Computed values

At the HSE06 hybrid DFT level, LiHg2TlTe4 [I-42m, no. 121] shows a volume per atom of 34.7 Å3/atom.

At the GAM level, ordered PbSe0.5Te0.5 [R-3m, no. 166] shows a volume per atom of 35.5 Å3/atom.

According to r²SCAN shifted to the HSE06 gap with spin–orbit coupling, BaPb2S3 [Immm, no. 71] has a calculated absorption onset relative to the band gap of 0.06 eV, an absorption threshold for vertical transitions at α = 10 μm⁻¹ of 1.96 eV, a direct contribution to the absorption coefficient at 589 nm of 16 per μm and an ideal solar conversion efficiency of a 0.5 micron thick PV cell without phonon-assisted absorption of 29.6 %.

According to r²SCAN+rVV10, SrSn2Te3 [Pmc21, no. 26] has an average Sr Bader charge of 1.46 e, an average Sn Bader charge of 0.64 e and an average Te Bader charge of -0.91 e.

According to r2SCAN meta-GGA, Cu5Zn [P-62m, no. 189] has an average Cu Bader charge of -0.05 e and an average Zn Bader charge of 0.24 e.

At the r2SCAN meta-GGA level, crystalline MoV on amorphous HfSiO4 with 2 O/nm² between them (remark: a learned potential made the glass) shows a work function of the separated electrode of 4.692 eV and an unrelaxed work of separation of 1.797 J/m2.

At the HISS+SOC level, Re3Si4 [I4/mmm, no. 139] (under an applied pressure of 8 GPa) shows a near-Fermi-level density of states (DOS, window half-width ≈ 0.2 eV) of 0.279 states/eV per atom.

According to HSE06 hybrid DFT, Te on As's site next to a vacancy of As in zinc-blende AlAs [F-43m] (remark: the host may rearrange around Te_As–v_As(-1); Te_As–v_As can rearrange into a lower defect) has an Eb for Te_As[+1] + V_As[-1] + e⁻ → (Te_As–V_As)[-1] (isolated defects minus complex) of 0.98 eV.

At the r²SCAN+rVV10 level, P2Se [P21/m, no. 11] shows a convex hull distance ΔE_hull of 38 meV atom⁻¹, a cohesive energy per atom of 3.28 eV per atom and a ρ_calc of 3.67 g/cc.

According to r²SCAN shifted to the HSE06 gap, Cu2MgCr4S8 [R-3m, no. 166] has a calculated absorption onset relative to the band gap of 0.69 eV, an absorption threshold for vertical transitions at α = 10 μm⁻¹ of 2.21 eV, a direct contribution to the absorption coefficient at 589 nm of 6.4 per μm and an ideal solar conversion efficiency of a 0.5 micron thick PV cell without phonon-assisted absorption of 14.3 %.

According to HSE06 hybrid DFT, ordered Mg0.25Hg0.25Zn0.25Cd0.25Te [Cm, no. 8] ((010) plane strained biaxially by -3%) has a calculated minimum direct band gap of 1.391 eV, an energy relative to the unstrained structure of 12.21 meV atom⁻¹ and an avg. in-plane stress (+ = tension) of -1.894 GPa.

According to HSE06 hybrid DFT, Ni6CoSb [P-6m2] has a volume per atom of 12.0 Å3/atom.

At the r²SCAN+rVV10 level, CsUV3O11 [P21/c] shows a V–O nearest-neighbor distance of 1.58 Å, a U–O nearest-neighbor distance of 1.77 Å and a Cs–O nearest-neighbor distance of 2.97 Å.

According to HSE06 hybrid DFT, an O_i center in zircon-type CeSiO4 has an E(+1/+2) - E_VBM of 0.67 eV, an E_CBM - E(+1/+2) of 2.51 eV, an E(0/+1) - E_VBM of 1.04 eV, an E_CBM - E(0/+1) of 2.14 eV, an E(-2/0) - E_VBM of 3.07 eV and an E_CBM - E(-2/0) of 0.11 eV.

According to r2SCAN meta-GGA, the (40-1) Fe13Ge2 surface [C2/m, no. 12] has a specific surface energy of 2.22 J/m2.

According to r²SCAN+rVV10, NiCoSnS4 [P4122, no. 91] has a calculated minimum direct band gap of 0.10 eV.

At the r2SCAN meta-GGA level, BaC2 [R-3m] shows a shear modulus of 24 GPa and a Young's modulus (Y) of 62 GPa.

According to r²SCAN+rVV10, ThReBr [P-3m1, no. 164] has an interband part of Im ε(ω) at a photon energy of 3 eV of 9.2 and an interband part of Im ε(ω) at a photon energy of 5 eV of 7.9.

According to HISS, UB2C [Pmma, no. 51] has a near-Fermi-level density of states (DOS, window half-width ≈ 0.2 eV) of 0.255 states/eV per atom.

According to first-order quasi-harmonic phonons in HSE06 (with r²SCAN's k-mesh correction), CaO has a quasi-harmonic atomic volume at 300 K (HSE06) of 14.01 Å3/atom and a degree of cancellation of the positive part of the thermal expansion by negative-γ phonon modes at 300 K with the HSE06 hybrid functional of 0.00 %. Experimentally, it has a volume of 13.95 Å³/atom (298 K, diffraction).

According to r2SCAN meta-GGA, Ca3Pd8In [R3m] has an elastic constant C11 of 164 GPa, an elastic constant C12 of 85.1 GPa, an elastic constant C13 of 77.8 GPa, an elastic constant C33 of 177 GPa, an elastic constant C44 of 33.0 GPa and an elastic constant C14 of -5.9 GPa.

According to r2SCAN meta-GGA, Y2FeCo3 [P63/mmc, no. 194] has an absorption cross section per unit volume of a small sphere in water from 400 to 700 nm of 15 μm²/μm³ and an absorption cross section per unit volume of a small sphere in water from 700 to 1350 nm of 4.4 μm²/μm³.

According to r²SCAN+rVV10, Ba2SnTe3 [C2/c, no. 15] has a B0 of 32 GPa.

At the r2SCAN meta-GGA level, Sr3Zn3Al8 [Immm, no. 71] shows a Sr 4d partial density of states at the Fermi level per eV per Sr atom of 0.55, a Zn 3d partial density of states at the Fermi level per eV per Zn atom of 0.013 and an Al 3p partial density of states at the Fermi level per eV per Al atom of 0.27.